First-principles data

formula; space group; case; theory; remark; result; observed
Li4WO5; I4; -; r2SCAN; -; formation energy per atom -2.37 eV per atom; -
SrGe2O5; P-1; holes; r2SCAN+SOC; -; "highest power factor normalised by the relaxation time at room temperature 14 ×10¹⁰ W/(m K² s); highest power factor normalised by the relaxation time at 600 K 20 ×10¹⁰ W/(m K² s); highest power factor normalised by the relaxation time at 900 K 21 ×10¹⁰ W/(m K² s)"; -
SrAl; -; (11-20) film, about 9 Å thick, with Sn for the outermost Al; r2SCAN; -; density of states within about 0.2 eV of the Fermi energy 0.485 states/eV per atom; -
HgCdGeO4; Cmcm; -; r2SCAN shifted to the HSE06 gap; -; "long-wavelength refractive index 2.05; electronic contribution to the dielectric constant 4.19; refractive index n (λ = 589 nm) 2.13; long-wavelength Δn 0.159; optical anisotropy Δn (589 nm) 0.181; direct optical absorption onset E_onset at 1 μm⁻¹ 2.99 eV"; -
Ba2Au4GeSb3; P-4m2; -; r2SCAN+rVV10; -; "NN Au–Ge separation 2.73 angstrom; NN Au–Sb separation 2.73 angstrom; NN Ba–Au separation 3.62 angstrom"; -
Li2O-doped TeO2 glass (20 mol% Li2O); -; -; r2SCAN+rVV10; "a learned potential made the glass; this method failed its lab check; its conductivities tend to be low"; "Allen-Feldman thermal conductivity at 100 K 0.289 W m⁻¹ K⁻¹; Allen-Feldman thermal conductivity at 150 K 0.377 W m⁻¹ K⁻¹; Allen-Feldman thermal conductivity at 200 K 0.439 W m⁻¹ K⁻¹; Allen-Feldman thermal conductivity at 250 K 0.483 W m⁻¹ K⁻¹; Allen-Feldman thermal conductivity at 400 K 0.554 W m⁻¹ K⁻¹; Allen-Feldman thermal conductivity at 500 K 0.576 W m⁻¹ K⁻¹"; -
Ti5N4; I4/m; -; PBEsol; -; mean atomic volume 10.3 Å³/atom; -
ZrAl2Si; Cmcm; -; r2SCAN; -; calculated band-gap energy 0.00 eV; -
K2CuMnBr6; I4/m; -; r2SCAN+U+rVV10; -; "effective density of states in the valence band at room temperature 2.2e+19 cm^-3; separation of the two highest valence bands in the VBM spin channel 0.82 eV; E_VBM − E_VBM(opposite spin) 0.73 eV"; -
VPt5Ge; P4/mmm; -; r2SCAN; -; "unsigned on-site spin magnetic moment (V, w/ SOC) 1.51 μB; net spin magnetisation including spin-orbit coupling 1.40 μB per formula unit"; -
LaY2Sc2; -; (101) film, about 12 Å thick (on the ordered crystal's own axes); r2SCAN; -; density of states within about 0.2 eV of the Fermi energy 1.468 states/eV per atom; -
LuPO4; P6_222; -; r2SCAN; -; static εr 9.9; -
TiNbSnS6; P-31c; on the lattice of HfNbSnS6; r2SCAN+D3(BJ); -; calculated band-gap energy 0.00 eV; -
ordered Rb0.5Na1.5Te; P-3m1; on the lattice of RbAg3Te2; HSE06; -; softest optical mode frequency at q = 0 (negative if unstable) -109.6 cm^-1; -
Fm-3m NbN(100) on Fm-3m PbSe(100); -; -; r2SCAN+rVV10; -; shortest interfacial contact distance 2.87 angstrom; -
C6H6BrCdNO3; P-1; -; r2SCAN+rVV10; -; "distance to the convex hull 164 meV/atom; crystal binding energy relative to isolated atoms 4.76 eV per atom; ρ_calc 2.60 g/cm3"; -
Ca2Ag2In; C2/c; -; r2SCAN; -; "daylight transmittance of a 10 nm film 36 %; spectral extent of optical hyperbolicity 0.00 eV; average interband dielectric loss factor ε″ over the 800–2500 nm band 41"; -
olivine-type Mg2SiS4; -; point defect P_Si, in the growth that favours it most; r2SCAN with HSE06 band edges; -; "formation energy at the VBM for charge state +1 -1.24 eV; formation energy at the VBM for charge state 0 1.68 eV; formation energy at the VBM for charge state -1 3.97 eV; formation energy at the VBM for charge state -2 7.81 eV; formation energy at the VBM for charge state -3 11.38 eV"; -
ScNi6Zn6; Immm; -; r2SCAN; -; DOS at the Fermi level 0.47 per eV per atom; -
LaBi3O4Cl4; Amm2; -; r2SCAN; -; mean atomic volume 19.2 Å³/atom; -
Ra2HfSe2S2; I4/mmm; -; r2SCAN+rVV10; -; conduction-band effective mass 0.30 m0; -
ErCrCoSi2; P4/mmm; -; r2SCAN; -; mean atomic volume 15.3 Å³/atom; -
HfPdCuSi2; I-4m2; -; r2SCAN; -; DOS at the Fermi level 0.26 per eV per atom; -
GaGeO3; P-31m; -; r2SCAN; -; "electron Fröhlich coupling constant 1.21; electron polaron binding energy Ep 90 meV; m*_pol (electron) 0.37 m0; αh 2.21; binding energy E_pol of a hole polaron 169 meV; h⁺ polaron eff. mass 1.5 m0"; -
CoPt; I41/amd; -; r2SCAN; -; "bulk resistivity times mean free path along the axis where the product is largest 8.89 ×10⁻¹⁶ Ω m²; current spin polarization 25 %"; -
rock salt PbTe; Fm-3m; on the r2SCAN+rVV10 structure; CAM-B3LYP; -; calculated band-gap energy 3.32 eV; band gap 0.19 eV (rock salt, 4 K, earlier experiment)
Mo2CoB2; P4/mbm; -; r2SCAN; -; "ωp 3.37 eV; rms electron group velocity at EF 3.00 ×10⁵ m/s; max. plasma freq. 3.43 eV"; -
chalcopyrite AgInS2; I-42d; Ag vacancy, in the growth that favours it most; r2SCAN with HSE06 band edges; -; energy of defect formation with the Fermi level at the gap centre 0.57 eV; -
Ba3Te2; R-3m; -; r2SCAN+rVV10; -; "principal component of the electric field gradient at the tellurium site 1.33 ×10²¹ V/m²; EFG asymmetry (Te) 0.00"; -
high-pressure clinoenstatite (MgSiO3); C2/c; (010) slab, MgO2 termination above MgSi2O2, from the bulk band edges; HSE06; -; surface IP 8.21 eV; -
Ba3GaAs3; Cmce; -; r2SCAN+rVV10; -; "distance to the convex hull 0.0 meV/atom; crystal binding energy relative to isolated atoms 3.94 eV per atom; ρ_calc 5.17 g/cm3"; Ba3GaAs3 (orthorhombic): density 5.17 g/cm³ (200 K, calculated from X-ray cell)
NaYMgWO6; P2_1; -; r2SCAN; -; "shear elastic modulus 78 GPa; Young's modulus E 197 GPa"; -